Crystal	Symmetry	System	Functional	Remark	Result	experiment
Na4HgP2	R-3m	-	HSE06@PBE	-	calculated minimum direct band gap 1.804 eV	-
C26H12S8	P-1	under an applied pressure of 1 GPa	HSE06+D3(BJ)	-	calculated minimum direct band gap 1.917 eV	-
MgGeN2	R3m	under uniaxial strain of -0.5% in the [0001] direction	TPSS	-	calculated minimum direct band gap 0.251 eV	MgGeN2 (Pna21): band gap = 4.28 eV (film, optical transmittance)
Rb2PdF3Cl	Amm2	+2.25% shear, axes [001] and [010]	ωB97X	-	calculated minimum direct band gap 9.019 eV	-
Be2ZnSe3	Cc	-	PBEsol0	-	calculated minimum direct band gap 4.413 eV	-
Al4Sn2TeS	I-4	-	r2SCAN	-	calculated minimum direct band gap 1.184 eV	-
Rb3CdH5	I4/mcm	on the lattice of Cs3CdH5	mBEEF	-	calculated minimum direct band gap 3.935 eV	-
double perovskite Ca2LaTaO6	-	-	mBJ	-	calculated minimum direct band gap 4.992 eV	-
HgCd4Se2Te3	R3m	-	HSE06	-	calculated minimum direct band gap 0.762 eV	-
AlGaSnI6	R3	under uniaxial strain of -0.5% in the [1-100] direction	HSE06+D3(BJ)	-	calculated minimum direct band gap 2.865 eV; strain energy per atom 0.064 meV atom⁻¹; stress along the uniaxial loading direction (positive for tension) -0.108 GPa	-
SrPbSn2O6	I-42m	(100) biaxial strain, ε = +3%	r2SCAN	-	calculated minimum direct band gap 2.264 eV	-
Mg2Cd3Se4Te	Imm2	-	mBEEF	-	calculated minimum direct band gap 1.554 eV	-
2H-SiC	P6_3mc	under uniaxial strain of +0.8% in the [1-100] direction	PBEsol+D3(BJ)	-	calculated minimum direct band gap 3.814 eV	unstrained SiC (cubic, F-43m): smallest direct gap = 6.0 eV (300 K)
InAl2P2Sb	Cm	-	TPSSh	-	calculated minimum direct band gap 1.677 eV	-
Tl4PI	R-3m	same cell size and shape as Cs4PI	LAK	doubtful: the gap is so narrow that the bands may be crossed or inverted	calculated minimum direct band gap 0.086 eV	-
In5AlP4As2	P3m1	+2.4% biaxial strain in the (0001) plane, other dimensions held	r2SCAN	-	calculated minimum direct band gap 0.724 eV	-
ZnTe	P6_422	(11-20) biaxial strain, ε = -1.2%	HSE06	-	calculated minimum direct band gap 1.265 eV; directional harmonic mean hole mass ⟨1/mh*⟩⁻¹ 0.212 m0; strain energy per atom 2.666 meV atom⁻¹; average in-plane stress (σxx + σyy)/2 (tensile > 0) -1.263 GPa	unstrained ZnTe (F-43m): band gap = 2.3 eV (bulk), hole mass = 0.65 m_e (298 K)
CsRbK2I4	P2/m	-	WC	-	calculated minimum direct band gap 3.758 eV	-
Zn2SnTe2Se2	P2	-	HISS	-	calculated minimum direct band gap 0.968 eV	-
RbScIn2I6	R3	-	PBEsol	-	calculated minimum direct band gap 1.493 eV	-
Mg4ZnS2Se3	Imm2	(001) biaxial strain, ε = -0.75%	r2SCAN	-	calculated minimum direct band gap 3.195 eV	-
NaNCO	Cm	-	HSE06	-	calculated minimum direct band gap 6.219 eV; directional harmonic mean hole mass ⟨1/mh*⟩⁻¹ 2.404 m0	-
Pb3WO6	Fm-3m	under an applied pressure of 3 GPa	HSE03	-	calculated minimum direct band gap 0.973 eV	-
Ga5Al2Sb7	I-4m2	under uniaxial strain of -2.4% in the [001] direction	HSE06	-	calculated minimum direct band gap 0.956 eV; strain energy per atom 3.467 meV atom⁻¹; stress along the uniaxial loading direction (positive for tension) -1.480 GPa	-
Mg2Zn2TeS3	Cm	-	r2SCAN	-	calculated minimum direct band gap 1.746 eV	-
Zn2SiO4-III	Pnma	(010) biaxial strain, ε = +1%	LDA	-	calculated minimum direct band gap 2.706 eV	unstrained Zn2SiO4 (willemite, R-3): band gap = 5.4 eV
Cs2CdMgI2Br4	I4/mmm	-	HSE06	-	calculated minimum direct band gap 2.173 eV; directional harmonic mean hole mass ⟨1/mh*⟩⁻¹ 0.943 m0	-